Co4Pt (I4/m) by r2SCAN meta-GGA → DOS(EF) (with SOC) 0.93 per eV per atom, atomisation energy per atom including spin-orbit effects 4.77 eV per atom
Ba4ZrTi3O12 (R-3m) by r2SCAN meta-GGA → Δa/a (%) per 1% ΔV/V 0.36, Δc/c (%) per 1% ΔV/V 0.28
Cs2CrTiS4 (Fddd) by r2SCAN+rVV10 → average Bader volume per Cs atom 39.0 Å^3, average Bader volume per Cr atom 13.2 Å^3, average Bader volume per Ti atom 10.4 Å^3, average Bader volume per S atom 36.0 Å^3
SrCaSn2Te4 (P2/m), at 300 K by r2SCAN+rVV10 → lattice contribution to the thermal conductivity 1.5 W m-1 K-1, isotopically pure lattice thermal conductivity 1.5 W m-1 K-1, κL at 100 nm grain size 1.2 W m-1 K-1, phononic thermal diffusivity 1.2 mm²/s, isochoric volumetric heat capacity 1.21 MJ/(m³ K), anharmonic phonon line width in % of frequency (heat-capacity-weighted average) 5.0
RbSb2 (C2/m) by r2SCAN+rVV10 → distance to the convex hull 0.0 meV atom⁻¹, cohesive energy of the solid 2.54 eV per atom, mass density 4.55 g/cm^3, spin-orbit-corrected formation energy per atom -0.402 eV per atom
Mg2Mo3O8 (P63mc), electrons by HSE06 + SOC (remark: The electrons are so heavy that they may hop rather than move in bands, which the calculation assumes) → thermopower at 900 K for a doping level of 1e+18 cm⁻³ -848 μV/K, thermopower at 900 K for a doping level of 1e+19 cm⁻³ -650 μV/K, thermopower at 900 K for a doping level of 1e+20 cm⁻³ -451 μV/K, thermopower at 900 K for a doping level of 1e+21 cm⁻³ -251 μV/K
Ba2Sr2Fe4O11 (Cmmm) by r2SCAN+U → average volume per atom 12.8 A^3/atom
InP(111)B [F-43m]/InSe(0001) [R3m] heterointerface by r2SCAN+rVV10 with HSE06 band edges → valence band lineup (InP measured from InSe) 1.09 eV, conduction band lineup (InP measured from InSe) 1.35 eV
SnTe(110) [Fm-3m]/AlAs(110) [F-43m] interface by r2SCAN+rVV10 → ideal work of separation 0.46 J m-2, shortest nearest-neighbor distance across the interface 2.64 Å, interface dipole Δ -0.45 eV
LaAuO3 (Pbcm) by r2SCAN shifted to the HSE06 gap → long-wavelength refractive index 2.23, high-frequency dielectric constant ε∞ 4.97, refractive index at 589 nm 2.31, optical anisotropy Δn in the long-wavelength limit 0.300, optical anisotropy Δn (589 nm) 0.353, Abbe number Vd 20
Co2Ni (Cmcm), (100) surface, ending in half a plane of Ni over Co by r2SCAN meta-GGA → tensile surface stress τ averaged over in-plane directions 1.6 N/m
SrAgCrTe3 (P21/m) by r2SCAN+rVV10 → Ag 4d PDOS per atom integrated over occupied states 9.9, centroid of the occupied Ag 4d PDOS (E_VBM = 0) -4.82 eV, Cr 3d PDOS per atom integrated over occupied states 4.8, centroid of the occupied Cr 3d PDOS (E_VBM = 0) -2.61 eV, Te 5s PDOS per atom integrated over occupied states 1.8, centroid of the occupied Te 5s PDOS (E_VBM = 0) -11.44 eV
Pb2TmSbO6 (R-3) by r2SCAN meta-GGA → Pb 6s PDOS per atom integrated over occupied states 1.9, centroid of the occupied Pb 6s PDOS (E_VBM = 0) -5.61 eV, Pb 6p PDOS per atom integrated over occupied states 0.9, centroid of the occupied Pb 6p PDOS (E_VBM = 0) -2.89 eV, Tm 5d PDOS per atom integrated over occupied states 1.3, centroid of the occupied Tm 5d PDOS (E_VBM = 0) -3.56 eV
ordered CsMg0.5Cd0.5Bi (P-4m2), neutral cadmium-on-magnesium antisite defect, 24 atoms per supercell by r2SCAN meta-GGA → average outward displacement of the defect's nearest neighbors 0.028 Å, largest displacement magnitude among host-lattice atoms 0.046 Å
BiScUO6 (P-31c) by r2SCAN meta-GGA → distance to the convex hull 57 meV atom⁻¹, cohesive energy of the solid 6.07 eV per atom, mass density 7.50 g/cm^3, spin-orbit-corrected formation energy per atom -2.837 eV per atom
Mo3Te2Se2S2 (P3m1), negative charge carriers (e⁻) by r2SCAN + SOC (remark: The undoped crystal's own electrons and holes change the coefficient by 10 μV/K or more up to 10²⁰ per cm³ at 300 K, up to 10²⁰ at 600 K and up to 10²⁰ at 900 K, and the second set's often at heavier doping and lower temperature too. Those values, of which some even have their sign reversed, hang on the overlap, and on giving electrons and holes the same relaxation time. r2SCAN can close a real gap. HSE06 gives these bands no gap) → thermopower at 600 K for a doping level of 1e+18 cm⁻³ 10 μV/K, thermopower at 600 K for a doping level of 1e+19 cm⁻³ 8 μV/K, thermopower at 600 K for a doping level of 1e+20 cm⁻³ -14 μV/K, thermopower at 600 K for a doping level of 1e+21 cm⁻³ -22 μV/K
La3Mg3Ir2Pt (P-62m) by r2SCAN meta-GGA → calculated band gap Eg 0.00 eV
Lu6IrBr10 (P-1) by r2SCAN+rVV10 shifted to the HSE06 gap → long-wavelength refractive index 2.84, high-frequency dielectric constant ε∞ 8.07, refractive index at 589 nm 2.78, optical anisotropy Δn in the long-wavelength limit 0.415, optical anisotropy Δn (589 nm) 0.401, direct-transition absorption onset at α = 1 × 10⁴ cm⁻¹ 0.53 eV
Na4PtHf4N6 (P2/m) by r2SCAN meta-GGA → calculated band gap Eg 0.00 eV
MgIn2 (C2/m) by r2SCAN meta-GGA → In 5s contribution to N(EF) in states per eV per In atom 0.14, In 5p contribution to N(EF) in states per eV per In atom 0.38
NaTl5Cl6 (C2/m) by r2SCAN+rVV10 → EFG Vzz (Na) 0.52 ×10²¹ V/m², EFG asymmetry parameter η at the Na site 0.16, Na quadrupolar coupling constant CQ (absolute value) 1.32 MHz, Na NQR frequency ν_NQR (highest line) 0.662 MHz
SrClBr (R-3m) by HSE06 hybrid DFT → calculated band gap Eg 5.88 eV
cubic indium(III) arsenide (F-43m), (100) face, outermost layer half a layer of In, subsurface As by r2SCAN+rVV10 → outward displacement of the outermost In atoms relative to the slab centre -1.21 Å
NbN(100) [Fm-3m]/BN(100) [F-43m] interface by r2SCAN+rVV10 with HSE06 band edges (remark: this method failed a lab check: a barrier's change between two metals on one substrate) → Schottky barrier Φn 4.04 eV, Schottky barrier Φp 1.75 eV
T′-lanthanum cuprate (I4/mmm) by r2SCAN+U → average volume per atom 14.4 A^3/atom [experiment: La2CuO4 (Cmce): volume = 13.63 Å³/atom (diffraction)]
magnesium selenite (MgSeO3) (Pnma) by r2SCAN with HSE06 band edges → p-type pinning level above the valence band edge 0.60 eV, n-type pinning energy below the conduction band minimum 2.45 eV
FrK5Br6 (C2/m) by r2SCAN+rVV10 shifted to the HSE06 gap → direct-transition absorption onset at α = 1 × 10⁴ cm⁻¹ 5.48 eV, calculated energy difference ΔE (absorption onset minus band gap) 0.05 eV, direct-transition absorption onset at α = 10 × 10⁴ cm⁻¹ 6.26 eV, direct absorption coefficient at 589 nm 0.00 per μm, maximum theoretical PV efficiency for a 0.5-micrometer-thick absorber (direct absorption only) 0.0 %
Ca6Sn2NF (Fm-3m) by r2SCAN + SOC (remark: The undoped crystal's own electrons and holes change the coefficient by 10 μV/K or more up to 10¹⁸ per cm³ at 600 K and up to 10¹⁹ at 900 K, and the second set's often at heavier doping and lower temperature too. Those values hang on the gap, and on giving electrons and holes the same relaxation time. r2SCAN usually makes a gap too narrow. HSE06 gives these bands a gap of 0.51 eV) → intrinsic thermopower at room temperature with a scattering rate proportional to the density of states 63 μV/K, intrinsic thermopower at 600 K with a scattering rate proportional to the density of states 34 μV/K, intrinsic thermopower at 900 K with a scattering rate proportional to the density of states 19 μV/K
V2Au (C2/m) by r2SCAN meta-GGA → lowest Γ-point phonon frequency excluding acoustic modes (imaginary reported as negative) 93.03 cm-1
cavoite (CaV3O7) by r2SCAN+U → shear modulus 39.0 GPa, Young's modulus of elasticity 95.7 GPa, Poisson ratio 0.23, mass density 3.53 g/cm^3, incompressibility K 41.7 GPa, A^U 2.7
LaPt4Si12 (Im-3) by r2SCAN meta-GGA → shear modulus 17.5 GPa, Young's modulus of elasticity 50.6 GPa, Poisson ratio 0.44, mass density 7.10 g/cm^3, incompressibility K 142 GPa, A^U 2.5
C12H8N2O4S (C2/c) by r2SCAN+rVV10 → hole effective mass mh* at 8° to the [101] axis 1.3 m_0, hole effective mass along [010] 3.4 m_0, hole effective mass mh* at 18° to the [10−1] axis 6.8 m_0